## Hf3VP4 in P3m1
DFT-r2SCAN results
remark: doubtful
volume: 17.2 Å³/atom

## YbWF6 in Fm-3m
DFT-HSE06 results
volume: 19.5 Å³/atom

## La3GdZr4O14 in R-3m
DFT-r2SCAN results
volume: 14.1 Å³/atom

## FrLuTe2 in P63/mmc
MS0 results
volume: 39.0 Å³/atom

## BaAg2RuF8 in P2/m
DFT-r2SCAN results
volume: 15.7 Å³/atom

## GaAl4N5 in R3m
DFT-HSE06 results
volume: 10.6 Å³/atom

## orthorhombic SrPbO3
DFT-PBEsol results
volume: 14.7 Å³/atom
lab value: volume 14.54 Å³/atom (diffraction)

## BaAl2Ge2O8 in C2/c
DFT-r2SCAN results
volume: 15.2 Å³/atom
lab value: volume 15.11 Å³/atom (diffraction)

## Sc2AsP in P4/nmm
DFT-r2SCAN results
volume: 19.7 Å³/atom

## Ti3Au2 in I4/mmm
DFT-r2SCAN results
volume: 17.2 Å³/atom

## Cu2GaBS4 in I-4
DFT-r2SCAN results
volume: 16.3 Å³/atom

## LiSiB in P63mc
DFT-r2SCAN results
volume: 10.3 Å³/atom

## RaNiO3 in Imma
DFT-HSE06 results
volume: 15.8 Å³/atom

## Bi3InS6 in R3m, +1.5% isotropic strain within the (0001) plane
PET-MAD-S 1.6+D3(BJ) (machine-learned potential) results
volume: 25.2 Å³/atom

## RhSn2 in Cmce
DFT-r2SCAN results
volume: 20.6 Å³/atom
lab value: RhSn2 (I4/mcm): volume 19.25 Å³/atom (diffraction)

## AlOCl in Pmmn
rev-vdW-DF2 results
volume: 15.0 Å³/atom
lab value: volume 16.71 Å³/atom (diffraction)